r2SCAN + SOC gives MnAgAuZn (space group F-43m) a spin magnetisation of 0.80 T. r2SCAN + SOC gives LaPdCrO6 (space group P-31c) a spin magnetisation of 0.10 T. r2SCAN + SOC predicts that Co3B (space group I-4) has a spin magnetisation of 1.43 T. Measurements on Co3B (Pnma) find a net moment of 0.825 μB/atom (at a low temperature, on a bulk sample). r2SCAN + SOC gives Ni$_{2}$RhPd (space group P4/mmm) a spin magnetisation of 0.71 T.